{"compound": "monoclinic LaNiZn", "space_group": "C2/m", "method": "r2SCAN", "ΔHf [eV atom⁻¹]": -0.38}
{"compound": "tetragonal ScHfIn", "space_group": "P4/nmm", "method": "PBEsol", "ΔHf [eV atom⁻¹]": -0.23}
{"compound": "orthorhombic ordered CdTe0.5Se0.5", "space_group": "Pmc2_1", "method": "HSE06", "ΔHf [eV atom⁻¹]": -0.66}
{"compound": "trigonal CsAlW2O8 (cesium aluminum tungstate)", "space_group": "P-3m1", "method": "r2SCAN", "ΔHf [eV atom⁻¹]": -2.56}
{"compound": "szmikite (MnSO4·H2O)", "method": "r²SCAN+U", "ΔHf [eV atom⁻¹]": -1.62, "measured": "formation enthalpy -329.2 kcal/mol for MnSO4(H2O), or -1.586 eV/atom (298 K, solution calorimetry)"}
{"compound": "Sc3Zr", "space_group": "P-6m2", "method": "LDA", "remark": "doubtful: it includes the strain energy of another functional's geometry", "ΔHf [eV atom⁻¹]": 0.04}
{"compound": "orthorhombic Fe5Ni6Pd", "space_group": "Cmmm", "method": "r2SCAN", "ΔHf [eV atom⁻¹]": -0.09}
{"compound": "tetragonal La2NiZn3Ga4", "space_group": "P-4m2", "method": "r2SCAN", "ΔHf [eV atom⁻¹]": -0.55}
{"compound": "monoclinic TaNb3AsP3", "space_group": "Cm", "method": "AM05", "remark": "doubtful: it includes the strain energy of another functional's geometry", "ΔHf [eV atom⁻¹]": -0.97}
{"compound": "hexagonal Ni6ZnPb", "space_group": "P-6m2", "method": "MACE-MPA-0 (machine-learned potential)", "ΔHf [eV atom⁻¹]": 0.05}
{"compound": "TaZrMn4", "space_group": "F-43m", "method": "HSE06", "remark": "doubtful", "ΔHf [eV atom⁻¹]": 0.19}
{"compound": "monoclinic La4BiSb2As", "space_group": "P2/m", "method": "r²SCAN+rVV10", "ΔHf [eV atom⁻¹]": -1.52}
{"compound": "SrAuIn2Ge", "space_group": "I4mm", "method": "r2SCAN", "ΔHf [eV atom⁻¹]": -0.56}
{"compound": "trigonal BiTe (bismuth monotelluride)", "space_group": "P-3m1", "method": "rev-vdW-DF2", "ΔHf [eV atom⁻¹]": -0.19, "measured": "formation enthalpy -34 kJ/mol, or -0.1762 eV/atom (298 K, EMF of concentration cells)"}
{"compound": "orthorhombic La4SnSe2S", "space_group": "Imma", "method": "r²SCAN+rVV10", "ΔHf [eV atom⁻¹]": -1.97}
{"compound": "monoclinic C13H15N3O2", "space_group": "P2_1/m", "method": "r²SCAN+rVV10", "ΔHf [eV atom⁻¹]": -0.14}
{"compound": "orthorhombic Rh2Si", "space_group": "Pnma", "method": "LDA", "ΔHf [eV atom⁻¹]": -0.77}
{"compound": "monoclinic Pd8AgSe2", "space_group": "Cm", "method": "r2SCAN", "ΔHf [eV atom⁻¹]": -0.12}
{"compound": "Co2Fe0.5Zr0.5Al", "space_group": "Fm-3m", "system": "random solid solution", "method": "r2SCAN", "ΔHf [eV atom⁻¹]": -0.40}
{"compound": "tetragonal Zr2Ni2InBi", "space_group": "I-42d", "method": "r2SCAN", "ΔHf [eV atom⁻¹]": -0.56}
{"compound": "orthorhombic TmFeO3 (thulium orthoferrite)", "space_group": "Pnma", "method": "r²SCAN+U", "ΔHf [eV atom⁻¹]": -2.93}
{"compound": "monoclinic KPb2Cl5 (potassium lead chloride)", "space_group": "P2_1/c", "method": "r²SCAN+rVV10", "ΔHf [eV atom⁻¹]": -1.69}
{"compound": "orthorhombic HfRh2Sn2", "space_group": "Pmmn", "method": "r2SCAN", "ΔHf [eV atom⁻¹]": -0.69}
{"compound": "tetragonal HfMoN", "space_group": "P4/nmm", "method": "r2SCAN", "ΔHf [eV atom⁻¹]": -1.28}
{"compound": "monoclinic Ga3Al2P2As3", "space_group": "C2", "method": "HSE06", "remark": "doubtful: it includes the strain energy of another functional's geometry", "ΔHf [eV atom⁻¹]": -0.56}
{"compound": "rhombohedral Ti3NiTe6", "space_group": "R-3", "method": "AM05", "remark": "doubtful: it includes the strain energy of another functional's geometry", "ΔHf [eV atom⁻¹]": -0.61}
{"compound": "orthorhombic Ta2FeNi", "space_group": "Amm2", "method": "r2SCAN", "ΔHf [eV atom⁻¹]": -0.07}
{"compound": "rhombohedral LiErS2", "space_group": "R-3m", "method": "r2SCAN", "ΔHf [eV atom⁻¹]": -2.13}
{"compound": "rhombohedral CaInSeS", "space_group": "R3m", "method": "SevenNet-0 (machine-learned potential)", "ΔHf [eV atom⁻¹]": -1.19}
{"compound": "AgPdSnSe4", "space_group": "Imma", "method": "r2SCAN", "ΔHf [eV atom⁻¹]": -0.34}
{"compound": "monoclinic CuHgPu2O8", "space_group": "P2/m", "method": "r²SCAN+U", "ΔHf [eV atom⁻¹]": -1.89}
{"compound": "rhombohedral Ru2Pt3", "space_group": "R-3m", "method": "BEEF-vdW", "ΔHf [eV atom⁻¹]": -0.01}